At the DFT-r2SCAN level, half-Heusler ZrIrSb shows a calculated smallest direct gap including spin–orbit coupling (SOC) of 1.88 eV. Measurements on ZrIrSb (F-43m) find a smallest direct gap of 1.9 eV (powder, diffuse reflectance).